DFT results

At the SevenNet-l3i5 (machine-learned potential) level, a neutral O vacancy in Y2LuAlO6 [R-3] (30-atom cell, from the pure elements) shows a formation energy E_f of 7.0 eV. At the DFT-r2SCAN level, NiIr₃Ge₄ [Pm] shows a per-atom electron population of the occupied Ge(4p) states of 2.7 and a centroid of the occupied Ge 4p PDOS (E_F = 0) of -4.10 eV. According to DFT-r2SCAN, CsK₃S₂ [Fmmm] has a volume per atom of 37 A^3/atom. At the r2SCAN+U level, NaFe(SeO₄)₂ [C2/m] (temperature: 300 K) shows a phonon frequency below which 50% of the heat is carried of 62 cm-1 and a phonon frequency below which 90% of the heat is carried of 224 cm-1. According to r2SCAN+rVV10, the hexagonal cadmium(0001)/hexagonal zinc(0001) interface has a separation work of 0.833 J m-2, a shortest nearest-neighbor distance across the interface of 2.99 Å and a work function of Cd minus that of Zn of -0.447 eV. At the DFT-PBEsol level, neutral antisite zinc on the yttrium sublattice (Zn(Y)) (next to 6 Ga and 1 Zn) in Y₄ZnGa₃ [Pmm2] (32 atoms per supercell) shows a near-Fermi-level density of states (DOS, window half-width ≈ 0.4 eV) of 0.925 states/eV per atom. At the PET-OMat-S (machine-learned potential) level, HgZnPb₂As₄ [I4̄] shows a C44 of 26.90 GPa, an isotropic Poisson ratio (VRH) of 0.310, a polycrystalline longitudinal sound velocity of 3.205 km/s, a polycrystalline shear wave velocity of 1.681 km/s and a θ_D from the mean sound velocity of 181.1 K. At the DFT-r2SCAN level, Ni9GaAs2 [P4/mmm] shows a density of states at the Fermi level of 0.46 per eV per atom. According to DFT-r2SCAN, KEuSiS₄ [P2₁] has a net magnetization of 0.9 μB/atom. At the SOGGA level, YPd₂Sn [Fm3̄m] (at 7.5 gigapascals) (remark: without LO-TO splitting) shows a maximum zone-center phonon frequency (no LO-TO splitting) of 196 cm-1. At the r2SCAN+rVV10 level, CaY₂Te₂Se₂ [P2/m] shows a 1D u_rms(Ca) at 298 K of 0.104 Å, a 1D u_rms(Y) at 298 K of 0.096 Å, a 1D u_rms(Te) at 298 K of 0.096 Å and a 1D u_rms(Se) at 298 K of 0.098 Å. According to r2SCAN+U+rVV10, Fe(N₂H₅)₂(SO₄)₂ [P1̄] (remark: One compound that might be among its lowest competing phases, Fe7S8 (from the Materials Project, space group P3_121, with 45 atoms in its primitive cell), went uncalculated, so the energy above the hull may be too low) has an E_hull of 88 meV atom⁻¹. According to DFT-r2SCAN, Hf₂W₂C₃ [C2/m] has a per-atom electron population of the occupied Hf(5d) states of 2.9, a per-atom electron population of the occupied W(5d) states of 4.8, a centroid of the occupied W 5d PDOS (E_F = 0) of -3.79 eV, a per-atom electron population of the occupied C(2p) states of 3.3 and a centroid of the occupied C 2p PDOS (E_F = 0) of -4.72 eV. At the r2SCAN+rVV10 level, KPu₂S₃ [P6₃/mmc] shows a net magnetization of 1.8 μB/atom. At the DFT-r2SCAN level, ScGa₂Al [P4/mmm] shows a bulk elastic modulus of 87 GPa. According to DFT-PBEsol, SrAg₂Al [R3̄m] (remark: without LO-TO splitting) has a maximum zone-center phonon frequency (no LO-TO splitting) of 266 cm-1.